AgAuBr2Cl2 [P-1] (-3% (001) biaxial strain) was studied in r2SCAN+D3(BJ) (remark: without LO-TO splitting), where its top optical phonon equals 340 cm-1.
Pd2AuF8 [C2/m] was studied in r2SCAN (remark: without LO-TO splitting), where its top optical phonon equals 576 cm-1.
MnScO3 [P21/c] was studied in r2SCAN+U (remark: without LO-TO splitting), where its top optical phonon equals 634 cm-1.
BaCrS2 [P4/nmm] was studied in r2SCAN (remark: without LO-TO splitting), where its top optical phonon equals 336 cm-1.
Within r2SCAN, Ba2VN3 [Cmce] (remark: without LO-TO splitting) is found to have a top optical phonon of 913 cm-1.
Within PBEsol, Sc2AgZn [Cmcm] (remark: without LO-TO splitting) is found to have a top optical phonon of 226 cm-1.
In experiments on unstrained BN (hexagonal, P63/mmc), the highest zone-centre phonon is 1370 cm⁻¹ (Lorentz oscillator parameters from literature infrared data). w-BN ([1-100], [11-20] shear strain component = +1.12%) was studied in optPBE-vdW (remark: without LO-TO splitting), where its top optical phonon equals 1113 cm-1.
Within HSE06+D3(BJ), ZrTiSnS6 [P3m1] (under uniaxial strain of +2% in the [11-20] direction) (remark: without LO-TO splitting) is found to have a top optical phonon of 388 cm-1.